DFT results

Calculations on Zr6NiGa2 in P-62m, hexagonal (at 2 GPa) with PET-MAD-S 1.6 (machine-learned potential) (remark: without LO-TO splitting) yield a highest zone-center phonon frequency of 219 cm-1. With rVV10, we obtain for HfSn4Se9Te in P3m1 (remark: without LO-TO splitting) a highest zone-center phonon frequency of 231 cm-1. Calculations on C8H20Br2CoO6 in P-1, triclinic with r2SCAN+rVV10 (remark: without LO-TO splitting) yield a highest zone-center phonon frequency of 3415 cm-1. Calculations on BaAgZn2Ga in Imm2 (at 3 GPa) with PET-OMAD-S (machine-learned potential) (remark: without LO-TO splitting) yield a highest zone-center phonon frequency of 192 cm-1. With DFT-PBEsol, we obtain for ScAl6BN8 in P3m1, trigonal (remark: without LO-TO splitting) a highest zone-center phonon frequency of 1121 cm-1. Calculations on famatinite Cu3SbS4 (+2.4% biaxial strain in the (100) plane, other dimensions held) with PET-MAD-S 1.6 (machine-learned potential) (remark: without LO-TO splitting) yield a highest zone-center phonon frequency of 294 cm-1. In the lab, Cu3SbS4 (I-42m) shows a highest zone-centre phonon of 344 cm⁻¹ (film, Raman). With DFT-PBEsol, we obtain for MgCN2 in Pnma, orthorhombic (at 1.5 GPa) (remark: without LO-TO splitting) a highest zone-center phonon frequency of 2155 cm-1. With r2SCAN+U+rVV10, we obtain for CoMoSeO6 in P2_12_12, orthorhombic (remark: has imaginary modes; without LO-TO splitting) a highest zone-center phonon frequency of 996 cm-1. Calculations on Sr2PtZn in Amm2 with PET-MAD-S 1.6 (machine-learned potential) (remark: without LO-TO splitting) yield a highest zone-center phonon frequency of 178 cm-1. Calculations on In2Se in P-3m1, trigonal (on the lattice of In2Te) with PET-OMAD-S (machine-learned potential) (remark: without LO-TO splitting) yield a highest zone-center phonon frequency of 102 cm-1. Calculations on awaruite (Ni3Fe) with DFT-PBEsol (remark: without LO-TO splitting) yield a highest zone-center phonon frequency of 288 cm-1. With DFT-r2SCAN, we obtain for Sc3Pb2 in R-3m, rhombohedral (remark: without LO-TO splitting) a highest zone-center phonon frequency of 265 cm-1. With DFT-r2SCAN, we obtain for CaNd2ZrN4 in Fmm2 (remark: without LO-TO splitting) a highest zone-center phonon frequency of 540 cm-1. With DFT-r2SCAN, we obtain for skutterudite RhSb3 (remark: without LO-TO splitting) a highest zone-center phonon frequency of 227 cm-1. With DFT-r2SCAN, we obtain for ScHfTaO6 in P4_2nm, tetragonal (+4.5% uniaxial strain along [100]) (remark: without LO-TO splitting) a highest zone-center phonon frequency of 819 cm-1. Calculations on InVF3 in Pm-3m, cubic with r2SCAN+U (remark: without LO-TO splitting) yield a highest zone-center phonon frequency of 434 cm-1. With DFT-PBEsol, we obtain for TlCaSbBr6 in P312, trigonal (remark: without LO-TO splitting) a highest zone-center phonon frequency of 204 cm-1. Calculations on NaCl-type YbTe with OFR2 (remark: without LO-TO splitting) yield a highest zone-center phonon frequency of 125 cm-1. Measurements on it find a zone-centre TO phonon of 98 cm⁻¹ (IR). With PET-MAD-S 1.6+D3(BJ) (machine-learned potential), we obtain for CsK2At3 in P-3m1, trigonal (remark: without LO-TO splitting) a highest zone-center phonon frequency of 126 cm-1. With DFT-PBEsol, we obtain for Lu2C3N6 in R32 (remark: without LO-TO splitting) a highest zone-center phonon frequency of 2069 cm-1. Experimentally, Lu2C3N6 (R-3c) has a highest zone-centre phonon of 2080 cm⁻¹ (infrared). With DFT-r2SCAN, we obtain for GdNiAs in P6_3/mmc, hexagonal (remark: without LO-TO splitting) a highest zone-center phonon frequency of 267 cm-1. Calculations on NbPdGeSi in Pmn21 with DFT-r2SCAN (remark: without LO-TO splitting) yield a highest zone-center phonon frequency of 361 cm-1. Calculations on Cd2HgZn2S5 in R3m, rhombohedral with DFT-r2SCAN (remark: without LO-TO splitting) yield a highest zone-center phonon frequency of 333 cm-1. With DFT-PBEsol, we obtain for VNbC2 in I41/amd (remark: without LO-TO splitting) a highest zone-center phonon frequency of 642 cm-1.